| formula | symmetry | system | experiment | method | remark | result |
|---|---|---|---|---|---|---|
| orthorhombic Y-Mg-Zn compound YMgZn₃ | Cmcm, no. 63 | - | - | DFT (r2SCAN) | - | L* (CIELAB colour) 83; colour parameter a* 1; b* 9; CIELAB chroma C* 9 |
| tetragonal La₂IrPdP₂O₂ | P-4m2, no. 115 | - | - | DFT (r2SCAN) | - | real part ε1 of the complex permittivity for 633 nm light 7.0; imaginary part of the dielectric function at 633 nm 1.2 |
| trigonal Cd₅ZnSe₃Te₃ | P3m1, no. 156 | neutral vacant tellurium site (site 1 of 3), 36-atom host supercell | - | hybrid DFT (HSE06) | - | mean outward NN displacement Δr around the defect -0.349 Å; maximum atomic displacement in the host lattice 0.665 Å |
| triclinic AuAsTe | P-1, no. 2 | - | - | r2SCAN+rVV10 | - | mean Bader atomic volume of gold 22.5 Å³; mean Bader atomic volume of arsenic 22.8 Å³; mean Bader atomic volume of tellurium 31.2 Å³ |
| Im-3m K(111) on I41/amd GdVO4(100) | - | - | - | r2SCAN+rVV10 | this method failed a lab check: work of separation | work of separation W_sep 0.818 J m-2 |
| tetragonal Co-Pt compound Co₂Pt₃ (1 0 5) | I4/mmm, no. 139 | top layer Co₂Pt₃, then Co₂Pt₃ | - | DFT (r2SCAN) | - | tensile surface stress τ averaged over in-plane directions 2.7 N/m |
| rhombohedral Sc-Zr-Ni-Sn compound ScZrNi₂Sn₂ | R3m, no. 160 | - | - | DFT (r2SCAN) | - | shear modulus μ 59 GPa; tensile modulus 152 GPa |
| tetragonal Ni₆SnTeSe | I4mm, no. 107 | - | - | DFT (r2SCAN) | - | net spin magnetic moment including spin–orbit interaction 0.61 μB per formula unit |
| tetragonal La-Sc-Zn compound LaScZn₂ | P4/mmm, no. 123 | - | - | DFT (r2SCAN) | - | shortest Sc–Zn bond length 2.86 Å; shortest La–Zn bond length 3.30 Å |
| tetragonal Hf-Ti-Ga compound HfTi₂Ga | P4/mmm, no. 123 | - | - | DFT (r2SCAN) | - | density of states at the Fermi level 0.74 per eV per atom |
| anti-Ruddlesden-Popper Ca4Sb2O | I4/mmm | - | - | HSEsol | - | calculated min. direct gap 1.843 eV |
| hexagonal Mn-Co compound MnCo₃ | P-6m2, no. 187 | in the unit cell of WCo₃ | unstrained Co0.75Mn0.25 (alloy, Fm-3m): ordered moment = 0.6 μB (for Co, average moment) | rVV10 | - | average DOS within approximately ±0.2 eV of the Fermi level 1.261 states/eV per atom; ⟨vF⟩ 2.062 10⁵ m/s; spin polarization P close to the Fermi level -43.97 %; largest local magnetic moment (spin contribution) 3.099 Bohr magnetons; MAE (positive for easy axis) -0.273 meV per atom; uniaxial magnetocrystalline anisotropy constant Ku (positive for easy axis) -3.455 MJ/m³ |
| α-GeSe | - | vacant selenium site | - | r2SCAN+rVV10 with HSE06 band edges | - | ZPL of the conduction-band-to-defect transition (initial charge state +2) 0.85 eV; dFC (electron capture, initial charge state +2) 0.38 eV; mean energy of the phonons coupled to electron capture by a center of charge +2 9 meV; lower bound on the Huang–Rhys factor S for electron capture in charge state +2 42.2; classical electron capture barrier for charge state +2 0.15 eV; vertical emission energy for radiative electron capture by the +2 state 0.48 eV |
| trigonal K₃Ta₂BiO₉ (potassium tantalum bismuth oxide) | P-3m1, no. 164 | - | - | MACE-MPA-0 (machine-learned potential) | - | elastic stiffness constant C44 110.5 GPa; Poisson's ratio νH in the Hill approximation 0.226; vL (polycrystal) 6.343 km/s; shear sound speed (polycrystalline) 3.775 km/s; Debye temperature (elastic) 518.1 K |
| MgBeSe2 | I-42d | - | - | a hybrid's calculation of manganese's light (HSE06 ΔSCF on r2SCAN+U's structure, scaled to measurement) | - | Mn²⁺ emission energy 2.125 eV |
| monoclinic PbP₂O₆ | C2/m, no. 12 | - | - | MACE-MPA-0 (machine-learned potential) | - | lowest ω_opt(Γ) (< 0 if imaginary) -507.9 cm⁻¹ |
| orthorhombic Mg-Cu-Al compound Mg₂Cu₂Al | Immm, no. 71 | - | - | DFT (r2SCAN) | - | zz component of the Mg electric-field-gradient tensor in its principal axis system -0.65 ×10²¹ V/m²; magnesium electric field gradient (EFG) asymmetry parameter 0.23; absolute value of eQV_zz/h at the magnesium nucleus 3.11 MHz; highest zero-field quadrupole resonance frequency of the Mg nuclei 0.924 MHz; zz component of the Cu electric-field-gradient tensor in its principal axis system -4.16 ×10²¹ V/m²; copper electric field gradient (EFG) asymmetry parameter 0.90 |
| tetragonal Ti-Rh-Ga compound Ti₂RhGa | P4/mmm, no. 123 | - | - | DFT (r2SCAN) | - | density of states at the Fermi level 0.81 per eV per atom |
| tetragonal Ti-Ta-Ru compound TiTa₂Ru₃ | P4/mmm, no. 123 | - | - | DFT (r2SCAN) | - | density of states at the Fermi level 0.81 per eV per atom |
| monoclinic La-Mg-Co compound La₆MgCo₂ | C2/m, no. 12 | - | - | DFT (r2SCAN) | - | unscreened Drude ħω_p 2.50 eV; lowest of the three principal unscreened plasma energies 2.11 eV; lowest bulk plasmon energy 10.78 eV; quasi-static Q_LSPR (−ε1/ε2) at 633 nm 0.15; solar absorptance αs (opaque) 38 %; T_vis of a 10 nm film 21 % |
| Na2CaF4 | I41/amd | - | - | DFT (r2SCAN) | - | zz component of the Na electric-field-gradient tensor in its principal axis system 0.85 ×10²¹ V/m²; sodium electric field gradient (EFG) asymmetry parameter 0.92; absolute value of eQV_zz/h at the sodium nucleus 2.13 MHz; highest zero-field quadrupole resonance frequency of the Na nuclei 1.20 MHz; zz component of the Ca electric-field-gradient tensor in its principal axis system 4.14 ×10²¹ V/m²; calcium electric field gradient (EFG) asymmetry parameter 0.00 |
| tetragonal Ba-Ni-Ga compound BaNiGa₆ | P4/mmm, no. 123 | - | - | DFT (r2SCAN) | - | interband ε2 at 3 eV 23; interband ε2 at 5 eV 7.0 |
| trigonal Rb₃Pa₂PuO₉ (rubidium protactinium plutonium oxide) | P-3m1, no. 164 | - | - | DFT (r2SCAN) | - | hole effective mass in the ab plane 13 m0; hole effective mass along the c axis 21 m0 |
| cubic K₂ZrTeO₆ | Fm-3m, no. 225 | - | - | DFT-PBEsol | - | Voigt–Reuss–Hill shear modulus 109.4 GPa; Young's modulus (Voigt–Reuss–Hill average) 268.3 GPa; elastic stiffness constant C11 363.2 GPa; elastic stiffness constant C12 63.83 GPa; elastic stiffness constant C44 88.47 GPa |
| cubic PbZr₃O₄F₆ | Fm-3m, no. 225 | - | - | DFT (r2SCAN) | - | average electron effective mass 1.50 m0 |
| tetragonal PbHgZnTe₃ (lead mercury zinc telluride) | I4mm, no. 107 | at 4 gigapascals | - | SCAN | - | average DOS within approximately ±0.2 eV of the Fermi level 0.438 states/eV per atom |
| orthorhombic NbO₂F | Ima2, no. 46 | hole carriers | - | HSE06 + spin-orbit coupling | - | Seebeck coefficient at 900 K and a carrier concentration of 1e+18 cm⁻³ 839 uV/K; Seebeck coefficient at 900 K and a carrier concentration of 1e+19 cm⁻³ 640 uV/K; Seebeck coefficient at 900 K and a carrier concentration of 1e+20 cm⁻³ 442 uV/K; Seebeck coefficient at 900 K and a carrier concentration of 1e+21 cm⁻³ 245 uV/K |
| cubic CrAg₃S₄ (chromium silver sulfide) | P-43m, no. 215 | in the unit cell of CrAg₃Se₄ | - | BLYP | - | average DOS within approximately ±0.2 eV of the Fermi level 0.594 states/eV per atom; spin polarization P close to the Fermi level 54.51 %; largest local magnetic moment (spin contribution) 1.349 Bohr magnetons |
| tetragonal Cd₂GeSiP₄ | I-4, no. 82 | iron at an interstitial site | - | the study of a defect (r2SCAN, against HSE06's band edges) | - | ΔEf of the defect at midgap under optimal growth conditions for its formation 2.63 eV; interstitial formation energy at mid-gap (elemental reference) 1.98 eV |
| monoclinic Fe₂O₂(TeO₃) | P2₁/c, no. 14 | - | - | r2SCAN+U | - | calculated energy band gap 2.5 eV |
| half-Heusler LaPdBi | - | - | - | r2SCAN+rVV10 | - | F_vib(50 K) 17 meV per atom; F_vib(100 K) 9 meV per atom; F_vib(200 K) -20 meV per atom; F_vib(298 K) -62 meV per atom; F_vib(600 K) -235 meV per atom; F_vib(1000 K) -523 meV per atom |
| triclinic CaFe₆O₁₀ (calcium iron oxide) | P-1, no. 2 | - | - | r2SCAN+U | - | net magnetic moment μ 0.0 μB/atom |